Simulation summary

spinel MgV$_2$O$_4$ | MACE-MPA-0 (machine-learned potential) (remark: not the ground state; without LO-TO splitting) | highest-frequency Γ mode without LO–TO splitting 574 cm^-1
Ti3Se2S4 in C2/m | r2SCAN+D3(BJ) (remark: without LO-TO splitting) | highest-frequency Γ mode without LO–TO splitting 365 cm^-1
TiNbO4 in I-4m2 | SevenNet-0 (machine-learned potential) (remark: without LO-TO splitting) | highest-frequency Γ mode without LO–TO splitting 465 cm^-1
Ta3NbW2 in P4/mmm | HSE06 (remark: without LO-TO splitting) | highest-frequency Γ mode without LO–TO splitting 207 cm^-1
rock-salt KF | PBEsol (remark: without LO-TO splitting) | highest-frequency Γ mode without LO–TO splitting 179 cm^-1; vs experiment: highest zone-centre phonon 185.8 cm⁻¹
La$_3$Au$_2$Si$_4$ in #12 | SevenNet-0 (machine-learned potential) (remark: without LO-TO splitting) | highest-frequency Γ mode without LO–TO splitting 398 cm^-1
BePb4S5 in Immm | PBEsol (remark: without LO-TO splitting) | highest-frequency Γ mode without LO–TO splitting 316 cm^-1